Calculated properties

Fe2Ni in Fd-3m, #227 by EAM (force field) (remark: without LO-TO splitting) => highest-frequency Γ mode without LO–TO splitting 498 cm^-1
Li2CdI4 in I-42m, #121 by PBEsol (remark: without LO-TO splitting) => highest-frequency Γ mode without LO–TO splitting 301 cm^-1
NaAg3ZrSe4 in P-43m, +2% biaxial strain in the (111) plane by PBEsol (remark: without LO-TO splitting) => highest-frequency Γ mode without LO–TO splitting 273 cm^-1
MgO in Fm-3m, +1% uniaxial strain along [111] by r²SCAN (remark: without LO-TO splitting) => highest-frequency Γ mode without LO–TO splitting 400 cm^-1; vs measured: unstrained MgO (rocksalt, Fm-3m): highest zone-centre phonon = 396.5 cm⁻¹ (single crystal, 295 K, infrared reflectance)
CrB2 in R-3m, #166, at the lattice parameters of MoB2 by HSE06 (remark: without LO-TO splitting) => highest-frequency Γ mode without LO–TO splitting 890 cm^-1
NaAl(PO4)F in C2/c, #15 by r²SCAN (remark: without LO-TO splitting) => highest-frequency Γ mode without LO–TO splitting 1111 cm^-1
C5H10N2O6 in P21, #4, at 6 GPa by rVV10 (remark: doubtful: the cell isn't fully relaxed; without LO-TO splitting) => highest-frequency Γ mode without LO–TO splitting 3540 cm^-1
SrLa2AlO in P4/mmm, #123 by MACE-MPA-0 (machine-learned potential) (remark: without LO-TO splitting) => highest-frequency Γ mode without LO–TO splitting 260 cm^-1
Si3C in P-4m2, #115 by r²SCAN (remark: without LO-TO splitting) => highest-frequency Γ mode without LO–TO splitting 630 cm^-1
Cs2LiCo(CN)6 in Fm-3m, #225 by r²SCAN (remark: has imaginary modes; without LO-TO splitting) => highest-frequency Γ mode without LO–TO splitting 2224 cm^-1
La6Cu3Ni in Amm2, #38, uniaxial strain ε = +1% along [010] by PET-OMAD-S (machine-learned potential) (remark: without LO-TO splitting) => highest-frequency Γ mode without LO–TO splitting 131 cm^-1
TiW in Cmmm, #65 by PBEsol (remark: without LO-TO splitting) => highest-frequency Γ mode without LO–TO splitting 241 cm^-1
zinc blende HgTe, uniaxial strain ε = +1% along [111] by SG4 (remark: without LO-TO splitting) => highest-frequency Γ mode without LO–TO splitting 109 cm^-1; vs measured: HgTe (zinc blende, F-43m): highest zone-centre phonon = 116 cm⁻¹ (film, 1.5 K, resonant Raman scattering)
GaAlS3 in Cmc21, #36 by r2SCAN+rVV10 (remark: without LO-TO splitting) => highest-frequency Γ mode without LO–TO splitting 428 cm^-1
rutile SnO2, (100) in-plane biaxial strain of +1.5% by rigid-ion Morse (force field) (remark: without LO-TO splitting) => highest-frequency Γ mode without LO–TO splitting 844 cm^-1; vs measured: unstrained SnO2 (rutile (cassiterite), P42/mnm): highest zone-centre phonon = 773 cm⁻¹ (Raman)
TlInCl3 in R3 by PBEsol (remark: without LO-TO splitting) => highest-frequency Γ mode without LO–TO splitting 247 cm^-1
Cd8Se5Te3 in P3m1, #156 by PBEsol (remark: without LO-TO splitting) => highest-frequency Γ mode without LO–TO splitting 190 cm^-1
CsMg4PAs2 in P4/mmm by vdW-DF3-opt1 (remark: without LO-TO splitting) => highest-frequency Γ mode without LO–TO splitting 319 cm^-1
Li2ZnAl2(CN2)5 in C222 by B3LYP (remark: without LO-TO splitting) => highest-frequency Γ mode without LO–TO splitting 2312 cm^-1
Y2LuAuZn2 in P-3m1 by PET-OMat-S (machine-learned potential) (remark: without LO-TO splitting) => highest-frequency Γ mode without LO–TO splitting 167 cm^-1
Be2SnSiP4 in I-4, #82 by PET-OMat-S+D3(BJ) (machine-learned potential) (remark: without LO-TO splitting) => highest-frequency Γ mode without LO–TO splitting 639 cm^-1
BaAsSe2 in C2 by r2SCAN+rVV10 (remark: without LO-TO splitting) => highest-frequency Γ mode without LO–TO splitting 257 cm^-1
BaMgTl3 in I-4m2, #119 by PBEsol (remark: without LO-TO splitting) => highest-frequency Γ mode without LO–TO splitting 169 cm^-1
Sr4TeSe3 in R-3m, #166 by PBEsol (remark: without LO-TO splitting) => highest-frequency Γ mode without LO–TO splitting 184 cm^-1